Computed values

## RhCdF6 (R-3, No. 148)
DFT (r2SCAN) results
mean on-site force constant Φii of Cd: 144 N/m
mean on-site force constant Φii of Rh: 746 N/m
mean on-site force constant Φii of F: 127 N/m

## ZrCr2NiO6 (Pc, No. 7)
r2SCAN+U results
formation energy from the elements: -2.49 eV per atom

## BaLaAu2Zn2 (P-3m1)
DFT (r2SCAN) results
volume: 25.7 A^3/atom

## ScErS3 (Pnma, No. 62), temp. 600 K
DFT (r2SCAN) results
median heat-carrier MFP: 3.5 nm
median vg of heat-carrying phonons: 2.0 km/s
median lifetime of heat-carrying phonons: 2.2 ps

## Mn3Rb2S4 (Ibam, No. 72)
r2SCAN+rVV10 shifted to the HSE06 gap results
refractive index na at 589 nm: 2.24
real part of the refractive index for E ∥ b at 589 nm: 2.23
refractive index along the c axis at 589 nm: 2.12

## TaTi3O8 (P2, No. 3)
r2SCAN+U results
hydrostatic pressure coefficient of the energy gap: -14.0 meV/GPa
calculated band-gap deformation potential dE_g/d ln V: 3.11 eV
calculated direct-gap volume deformation potential aV: 2.84 eV
log-log slope of magnetic moment versus volume: 0.06
inverse volume compressibility: 222 GPa

## Pa2O5H2 (Cmmm)
DFT (r2SCAN) results
volume: 14.5 A^3/atom

## Al2Sr2SiO7 (P21, No. 4), n-type carriers
HSE06 + SOC results
Seebeck coefficient (1e+18 cm⁻³ doping, 600 K): -476 μV K⁻¹
Seebeck coefficient (1e+19 cm⁻³ doping, 600 K): -281 μV K⁻¹
Seebeck coefficient (1e+20 cm⁻³ doping, 600 K): -112 μV K⁻¹

## SrZr0.875Hf0.125O3 (I4/mcm, No. 140), randomly mixed alloy
DFT (r2SCAN) results
remark: The cell didn't keep the structure that is given, since the atoms of one kind of site moved 0.37 Å together, so its values are those of a distorted form
mixing energy: -4.8 meV/atom
regular solution parameter Ω: -0.220 eV per shared site
ρ: 5.68 g/cm^3
volume expansion relative to Vegard's rule: 0.0 %

## ZnCu3Ba2 (Fmmm, No. 69)
DFT (r2SCAN) results
real permittivity ε′ at 633 nm: -8.3
imaginary part of the dielectric function at 633 nm: 12

## Sr2IrO4 (distrontium iridium tetroxide) (P4/mmm, No. 123), ε_biax = -1% in the (100) plane
DFT-PBEsol results
volume: 15.4 A^3/atom
experiment: unstrained Sr2IrO4 (I41/acd): volume = 13.89 Å³/atom (diffraction)

## BeFe2O4 (beryllium ferrite) (Pnma, No. 62)
Boltzmann equation in r2SCAN+U results
remark: without scattering by spins
lattice thermal conductivity anisotropy κ_max/κ_min at room temperature (r2SCAN+U, BTE): 1.55
smallest principal value of the r2SCAN+U lattice thermal conductivity tensor at room temperature: 8.10 W/(m·K)
average lattice thermal conductivity at room temperature from the Boltzmann transport equation with r2SCAN+U: 10.71 W/(m·K)

## BaCuBiS3 (P21/m)
DFT (r2SCAN) results
electron band mass: 0.44 m_e

## SnMgAg2Te4 (I-42m, No. 121)
hybrid DFT (HSE06) results
calculated smallest direct band-gap energy Eg,dir: 0.84 eV
calculated E_gap with SO coupling: 0.61 eV

## Au4Zr3 (I4/mmm, No. 139)
DFT (r2SCAN) results
number of interstitial electrons per formula unit: 0.18

## non-crystalline Zn0.48Sn0.35Ga0.17O1.44
r2SCAN+rVV10 results
remark: a learned potential made the glass
mass density: 5.97 g/cm^3